cubic SrF2 in Fm-3m (at 10 GPa) was studied in PET-OMAD-S (machine-learned potential), where its volume equals 14.3 Å³/atom. When SrF2 (Fm-3m) at ambient pressure is measured, the volume is 16.26 Å³/atom (diffraction).

Within PBEsol, Si: silicon with 3 N added, in charge state +1, structure b95073 is found to have an energy from the start of -0.54 eV.

Within r2SCAN meta-GGA, gallium phosphide in R3̄m, rhombohedral is found to have a volume of 20.3 Å³/atom. In the lab, GaP (F-43m) shows a volume of 20.24 Å³/atom (diffraction).

Within GW (G0W0 from PBE), AlBAs₂ in P4̄m2, tetragonal (at 2 GPa) is found to have a computed band gap of 1.18 eV.

Li₂CdGe in Fm3̄m, cubic was studied in r2SCAN meta-GGA, where its shear modulus equals 15 GPa and its Young's modulus equals 41 GPa.

Within r2SCAN meta-GGA, Co₄NiIr in P6̄, hexagonal is found to have a largest atomic moment of 2.00 μB, a magnetisation of 1.49 T, a size of the spin polarisation at Fermi level of 63 % and a lead of parallel spins over the best other order of 115 meV per magnetic atom.

CrVO4-type indium phosphate was studied in DFT (PBE), where its formation energy equals -1.99 eV/atom.

YFeSi₂ in P2₁/m, monoclinic was studied in r2SCAN meta-GGA, where its net magnetic moment equals 0.00 μB/atom.

fluorite-type AuGa₂ was studied in RPBE, where its density of states within about 0.2 eV of the Fermi level equals 0.298 states/eV per atom and its mean Fermi velocity equals 11.36 10⁵ m/s.

Within r2SCAN meta-GGA, CeIrCd2 in Cmcm is found to have a density of 10.60 g/cm³, a cohesive energy of 3.79 eV/atom and a states at Fermi level of 1.06 per eV per atom.

BaCuBi in P6₃/mmc, hexagonal was studied in HSE06 hybrid DFT, where its computed least direct gap equals 0.31 eV.

Within DFT (PBEsol), YTl in R3̄m, rhombohedral is found to have a density of states within about 0.4 eV of the Fermi level of 0.668 states/eV per atom, a shear modulus (Hill average) of 21.90 GPa, a Young's modulus (Hill average) of 59.00 GPa, an elastic constant C11 of 106.7 GPa, an elastic constant C12 of 49.50 GPa and an elastic constant C13 of 37.59 GPa.

Within PBE+D3(BJ), zinc-blende AlAs in F-43m is found to have a mean electron effective mass of 0.31 m_e. Measurements on it find an electron mass of 0.35 m_e (zincblende, 300 K).

a layer of AlInAs₂ on −2%-strained Al₃GaAs₂Sb₂, starting with the anion plane was studied in DFT (PBEsol), where its size of the barrier's strain equals 1.54 %.

Within HSE03, AgScO₂ in P6₃/mmc, hexagonal (on the lattice of AgGaO2) is found to have a computed smallest direct gap of 3.647 eV.

MoCrS₄ in P6̄m2, hexagonal (+2.4% biaxial strain in the (0001) plane, other dimensions held) was studied in SevenNet-0+D3(BJ) (machine-learned potential) (remark: without LO-TO splitting), where its highest zone-center phonon frequency equals 422 cm-1.

Within r2SCAN+rVV10, K₂AgPBr₆ in Fm3̄m, cubic is found to have a volume of 29.7 Å³/atom.

indium(I) iodide in Cmcm, orthorhombic was studied in DD-r2SCANH with spin-orbit coupling, where its excess of the least direct gap over the band gap by DD-r2SCANH equals 0.08 eV.

Within HSE06 with spin-orbit coupling, Ge2Se3 in Cmc21 is found to have an excess of the least direct gap over the band gap by HSE06 with spin-orbit coupling of 0.06 eV and a narrowing of HSE06's band gap by spin-orbit coupling of 0.02 eV.

Li4CuCl5 in P63mc was studied in r2SCAN+rVV10, averaged at 300 K, where its mean hole mass equals 2.48 mₑ.

Within r2SCAN meta-GGA, CuPS₃ in C222, orthorhombic is found to have an electronic permittivity by r2SCAN of 7.51.

TlSBr7 in R3m was studied in r2SCAN+rVV10, where its density equals 2.96 g/cm³ and its cohesive energy equals 1.95 eV/atom.

CsBaRhH₆ in F4̄3m, cubic was studied in r2SCAN meta-GGA, where its net magnetic moment equals 0.00 μB/atom.

Within r2SCAN+D3(BJ), a sheet of rhombohedral Bi2Se3 in R-3m (2 layers) is found to have a cleavage energy of 0.32 J/m2.

silver carbonate in P2₁/m, monoclinic was studied in HSE06 hybrid DFT, where its computed least direct gap equals 2.65 eV.

Within r2SCAN meta-GGA, RuRh₂PtAl₄ in P4/mmm, tetragonal is found to have a density of 9.42 g/cm³, a cohesive energy of 5.73 eV/atom and a states at Fermi level of 0.259 per eV per atom.

Within DFT (PBEsol), NbAl in I4₁/amd, tetragonal is found to have a density of 6.041 g/cm³, a mean distance to the nearest neighbour of 2.763 Å, a lattice constant a of 3.907 Å, a lattice constant c of 8.637 Å and a mean distance from the Nb site to its 12 nearest neighbours of 2.862 Å.

Within PET-OMAD-S+D3(BJ) (machine-learned potential), a 2D sheet of silver nitrite in Imm2, orthorhombic (1 layer) is found to have a cleavage energy of 0.54 J/m2.

LiNbO3-type magnesium titanate was studied in r2SCAN meta-GGA (remark: the crystal is unstable), where its energy given off in reacting with ice equals 0.22 eV per molecule.

Zn₃S₂Te in I4̄m2, tetragonal (-4.5% biaxial strain in the (001) plane) was studied in DFT (PBE), where its volume equals 22.1 Å³/atom.

Within DFT (PBEsol), chalcopyrite LiGaTe2 in I-42d is found to have a shear modulus (Hill average) of 12.40 GPa, a Young's modulus (Hill average) of 32.63 GPa, an elastic constant C11 of 40.68 GPa, an elastic constant C12 of 20.07 GPa, an elastic constant C13 of 25.89 GPa and an elastic constant C33 of 41.47 GPa.

Within r2SCAN meta-GGA, LiZn₂AlS₄ in Pc, monoclinic is found to have a net magnetic moment of 0.00 μB/atom.